crystal	space group	case	theory	remark	result	experiment
Mg2Ni3Si	P63/mmc	-	r2SCAN meta-GGA	-	imaginary dielectric function ε_2 (interband only) at 3 eV 10; imaginary dielectric function ε_2 (interband only) at 5 eV 7.2	-
NaCl-type LiBr	-	-	r2SCAN meta-GGA	-	G 18.5 GPa; E-modulus 45.5 GPa; Poisson coefficient 0.23; density 3.50 g/cc; bulk modulus under hydrostatic loading 27.9 GPa; universal elastic anisotropy index 0.14	shear modulus 15.06 GPa (rock salt, 295 K, Hill average of single-crystal elastic constants, ultrasonic pulse), Young's modulus 37.67 GPa (NaCl structure, polycrystal, 298 K, Voigt-Reuss-Hill average of single-crystal constants, from single-crystal elastic constants), Poisson's ratio 0.256 (298 K, isotropic value quoted from compiled elastic data), density 3.46 g/cm³ (theoretical density), bulk modulus 23.52 GPa (298 K, isothermal)
Rb₂CuTaS₄	Fddd, No. 70	-	r2SCAN+rVV10 and r2SCAN	-	α_e 5.44; polaron binding energy for electrons 101 meV; average ħω_LO 18 meV	-
Ga₂SnI₆	R3, No. 146	-	DFT-LDA	doubtful: it includes the strain energy of another functional's geometry	formation energy -0.8 eV atom⁻¹	-
pyrite-type MgTe₂(100) surface	-	Te-terminated, with Mg beneath, from the bulk band edges	r2SCAN+rVV10	-	surface ionization energy 5.3 eV	-
Mn₃OCl₅	P-1, No. 2	-	r2SCAN+U+rVV10	-	minimum Mn–O interatomic distance 1.94 Å; minimum Mn–Cl interatomic distance 2.42 Å	-
AgCuSbO₄	Imma, No. 74	-	r2SCAN+U	-	magnitude of m_s(Cu) with SOC 0.67 μB; net spin magnetisation including spin-orbit coupling 1.00 μB per formula unit	-
C₆H₁₄Cl₂Na₂O₉S₂	C2/c, No. 15	-	r2SCAN+rVV10	-	exfoliation energy (E_exf) 13.1 meV/Å^2; per-atom exfoliation energy 10 meV per atom; ionization potential (IP) of the isolated layer 6.95 eV; monolayer electron affinity χ 1.26 eV	-
Fr₂AgCl₆	Fm-3m, No. 225	under an applied pressure of 6 GPa	PET-MAD-S 1.6 (machine-learned potential)	-	volume per atom 25 Å³ per atom	-
BaMgCuSn₂	I-4m2, No. 119	-	r2SCAN meta-GGA	-	mean Bader atomic volume of barium 28.2 Å³; mean Bader atomic volume of magnesium 7.6 Å³; mean Bader atomic volume of copper 20.9 Å³; mean Bader atomic volume of tin 37.9 Å³	-
Ca₂Y₄Sb₃N₂	I4/mmm, No. 139	-	r2SCAN+rVV10	-	absorption cross section per unit volume of a small sphere in water from 400 to 700 nm 8.6 μm²/μm³; absorption cross section per unit volume of a small sphere in water from 700 to 1350 nm 4.2 μm²/μm³	-
NiSi	Pmmn, No. 59	-	r2SCAN meta-GGA	-	density of electronic states g(E) within roughly 0.2 eV on either side of the Fermi level 0.214 states/eV per atom; ⟨v_F⟩ 4.637 10⁵ m/s; ħω_p (directional average) 3.820 eV; orientationally averaged ρλ figure of merit 19.86 10⁻¹⁶ Ω m²	NiSi (Pnma): plasma energy 3.8 eV (Drude fit to optical constants)
InGaS2	P3m1	-	rev-vdW-DF2	-	lowest optical phonon frequency at Γ (imaginary shown as negative) 22.39 1/cm	-
In/AlP (001) stack	-	-	r2SCAN meta-GGA	-	interfacial energy σ 0.448 J/m2	-
Ba2ZnInN	P21/m	-	r2SCAN+rVV10	-	real relative permittivity (n² − k²) at 633 nm 5.7; imaginary permittivity ε″ at 633 nm 7.8	-
VPt₂/AlN (0001) stack	-	-	r2SCAN meta-GGA	-	interfacial energy σ 2.06 J/m2	-